Cs2RbTlI4 [P2/m] was studied in r2SCAN shifted to the HSE06 gap + spin-orbit coupling, where its threshold energy for direct absorption of 1 per micrometer equals 3.89 eV, its computed onset–gap separation (E_onset − E_gap) equals 0.06 eV, its threshold energy for direct absorption of 10 per micrometer equals 4.11 eV, its direct-transition absorption coefficient α(589 nm) equals 0.00 per μm and its ideal PCE at 0.5 μm absorber thickness (direct transitions only) equals 0.1 %.
Within Boltzmann equation in the hybrid HSE06, trirutile magnesium antimonate (temperature: 300) is found to have an orientationally averaged κ_ph at room temperature from the BTE with HSE06 force constants of 28.78 W/m-K, a smallest eigenvalue of κ_lat (HSE06, phonon BTE, T = 300 K) of 27.07 W/m-K, a max/min LTC anisotropy at room temperature (DFT-HSE06 + BTE) of 1.19, a HSE06-BTE average phonon linewidth normalized by frequency at room temperature of 0.74 % and an off-diagonal fraction κ_OD/κ_L at room temperature from phonon Boltzmann transport at the HSE06 level of 0.98 %.
tetragonal dicalcium ruthenate (Ca2RuO4) [I4/mmm] was studied in r2SCAN, where its perceptual lightness L* equals 49, its a* equals -10, its colour coordinate b* equals -4 and its CIE 1976 a,b chroma equals 11.
cubic Sc2Ni6B [Fm-3m] was studied in r2SCAN, where its local magnetic moment on Ni equals 0.15 μB.
Within r2SCAN+rVV10 with HSE06 band edges, the Pt(100)/ZrSe3(001) contact (remark: this method failed a lab check: a barrier's change between two metals on one substrate) is found to have an n-type barrier height of 0.119 eV and a p-type barrier height of 0.828 eV.
Within r2SCAN+rVV10, Fr2AuAs [Cmcm] is found to have a formation energy per atom of -0.56 eV atom⁻¹.
chalcopyrite copper indium ditelluride was studied in HSE06, where its computed band-gap energy equals 0.96 eV. As measured, it has a band gap of 0.95 eV.
Within PBEsol+D3, rhombohedral ordered Mg1.5Zn0.5GeO4 [R-3m] (remark: doubtful: it includes the strain energy of another functional's geometry) is found to have a formation energy per atom of -2.26 eV atom⁻¹.
Free carriers (electrons) in cubic perovskite cesium cadmium trichloride was studied in r2SCAN + spin-orbit coupling, where its absolute Seebeck coefficient S(T = 600 K) at doping level N = 1e+18 cm⁻³ equals -418 μV K⁻¹, its absolute Seebeck coefficient S(T = 600 K) at doping level N = 1e+19 cm⁻³ equals -226 μV K⁻¹ and its absolute Seebeck coefficient S(T = 600 K) at doping level N = 1e+20 cm⁻³ equals -77 μV K⁻¹.
Within r2SCAN+U, NaCrF6 [P-1] is found to have a local magnetic moment on Cr of 0.86 μB.
Within PBEsol+D3, trigonal SnMg5Se4Te2 [P3m1] is found to have a conduction-band effective mass of 0.88 m₀.
rhombohedral AuSn2S [R-3m] was studied in r2SCAN, where its V/N equals 22.9 A^3/atom.
Within r2SCAN, the monoclinic Cs3AlGe2O7 (110) surface [C2/c] (a half layer of Cs4O2 termination above Ge, from the bulk band edges) is found to have a surface ionization potential (IP) of 4.47 eV.
Within r2SCAN, tetragonal CaIr3Ga4 [P4/mmm] is found to have an interband imaginary permittivity ε″ at 0.5 eV of 74, an interband imaginary permittivity ε″ at 0.75 eV of 61, an interband imaginary permittivity ε″ at 1 eV of 34, an interband imaginary permittivity ε″ at 1.25 eV of 25, an interband imaginary permittivity ε″ at 1.5 eV of 24 and an interband imaginary permittivity ε″ at 2 eV of 18.
Free carriers (electrons) in B1 scandium(III) nitride was studied in r2SCAN + spin-orbit coupling (remark: The undoped crystal's own electrons and holes change the coefficient by 10 μV/K or more up to 10¹⁹ per cm³ at 600 K and up to 10¹⁹ at 900 K, and the second set's often at heavier doping and lower temperature too. Those values hang on the gap, and on giving electrons and holes the same relaxation time. r2SCAN usually makes a gap too narrow. HSE06 gives these bands a gap of 0.91 eV), where its absolute Seebeck coefficient S(T = 300 K) at doping level N = 1e+18 cm⁻³ equals -451 μV K⁻¹, its absolute Seebeck coefficient S(T = 300 K) at doping level N = 1e+19 cm⁻³ equals -259 μV K⁻¹, its absolute Seebeck coefficient S(T = 300 K) at doping level N = 1e+20 cm⁻³ equals -96 μV K⁻¹ and its absolute Seebeck coefficient S(T = 300 K) at doping level N = 1e+21 cm⁻³ equals -24 μV K⁻¹.
triclinic CsNH2 [P1] was studied in r2SCAN, where its E_hull equals 10 meV/atom, its E_coh per atom equals 2.93 eV atom⁻¹ and its theoretical density equals 3.28 g cm⁻³. In the lab, CsNH2 (tetragonal, P4/nmm) shows a density of 3.6 g/cm³.
Within PBEsol, K2LiHgF6 [Fm-3m] is found to have a DOS within ~0.4 eV of E_F of 0.447 states/eV per atom, a G_VRH of 14.09 GPa, a Young's modulus (Voigt–Reuss–Hill average) of 38.32 GPa, an elastic modulus C11 of 60.23 GPa, an elastic modulus C12 of 38.36 GPa and an elastic modulus C44 of 16.69 GPa.
Within r2SCAN+rVV10, ScB12(110) grown on MgO(100) (remark: this method failed a lab check: work of separation) is found to have a separation work of 1.08 J/m².
SrAgAl [Pnma] was studied in r2SCAN, where its intraband plasma frequency equals 3.04 eV, its Fermi-surface rms average of v_F equals 4.94 ×10⁵ m/s, its ρλ equals 28.5 ×10⁻¹⁶ Ω m², its plasma frequency along the direction where it is lowest equals 2.72 eV, its maximum plasma frequency equals 3.19 eV and its ρλ along the most favorable axis equals 24.0 ×10⁻¹⁶ Ω m².
Within r2SCAN+rVV10 with HSE06 band edges, the SnF3(110)/Lu2O3(110) heterojunction is found to have a hole barrier from the film into the substrate of 0.63 eV and an electron barrier from the substrate into the film of -1.11 eV.
monoclinic Pb3SnS4 [C2/m] (C2/m atomic arrangement with 46% mixed pairs) was studied in PET-MAD-S 1.6 (machine-learned potential), where its V/N equals 26.3 A^3/atom.
Within r2SCAN+rVV10, tetragonal BaAgTe2S4 [I-42m] is found to have a perceptual lightness L* of 70, an a* of 3, a colour coordinate b* of 7 and a CIE 1976 a,b chroma of 7.
orthorhombic La2PdPt2 [Immm] was studied in r2SCAN, where its interband imaginary permittivity ε″ at 0.5 eV equals 39, its interband imaginary permittivity ε″ at 0.75 eV equals 23, its interband imaginary permittivity ε″ at 1 eV equals 20, its interband imaginary permittivity ε″ at 1.25 eV equals 21, its interband imaginary permittivity ε″ at 1.5 eV equals 18 and its interband imaginary permittivity ε″ at 2 eV equals 14.
RbLi6NpO6 [R-3m] was studied in r2SCAN shifted to the HSE06 gap, where its n(E ⊥ c) at 589 nm equals 1.85 and its refractive index along the c axis at 589 nm equals 1.79.
monoclinic CsRaTaS4 [P21/m] was studied in r2SCAN+rVV10, where its computed smallest direct gap equals 3.10 eV and its computed fundamental gap including spin–orbit effects equals 3.00 eV.
cubic BaSrMnWO6 [F-43m] was studied in r2SCAN+U, where its zz component of the W electric-field-gradient tensor in its principal axis system equals -0.04 ×10²¹ V/m², its η_Q(W) equals 0.00, its zz component of the O electric-field-gradient tensor in its principal axis system equals 1.66 ×10²¹ V/m², its η_Q(O) equals 0.52, its abs(C_Q) for O equals 1.03 MHz and its position of the highest-frequency peak in the oxygen NQR spectrum equals 0.295 MHz.
monoclinic ordered RbAuSe0.5S2.5 [C2] was studied in OFR2, where its conduction-band effective mass equals 0.58 m₀.
Within r2SCAN, hexagonal Ba3Ir(CN)3 [P63/m] is found to have a zz component of the N electric-field-gradient tensor in its principal axis system of -3.45 ×10²¹ V/m², a η_Q(N) of 0.86, an abs(C_Q) for N of 1.70 MHz and a position of the highest-frequency peak in the nitrogen NQR spectrum of 1.64 MHz.
Within r2SCAN, Li16Ta2ON8 [R-3] is found to have an electronic contribution to the dielectric constant of 4.29, an ionic contribution to the dielectric constant of 5.16, a real part of the refractive index of 2.07, a birefringence of 0.015, a below-bandgap Fresnel reflectance of 0.122 and an α_el of 32.2 Å³ per formula unit.
Within HSEsol, tetragonal Ta5W [P4/mmm] is found to have a lowest Γ-point phonon frequency excluding acoustic modes (imaginary reported as negative) of 35.46 cm⁻¹.
Within r2SCAN, trigonal ScTa2O6 [P321] is found to have a largest atom-resolved magnetic moment of 0.21 μB, a μ_0M of 0.11 T, an abs((N_↑ − N_↓)/(N_↑ + N_↓)) at E_F of 62 % and a lowest energy among non-FM spin configurations, referenced to FM of 5 meV per magnetic atom.
orthorhombic potassium aluminum hydroxycarbonate (KAl(CO3)(OH)2) [Cmcm] was studied in r2SCAN, where its V/N equals 10.6 A^3/atom.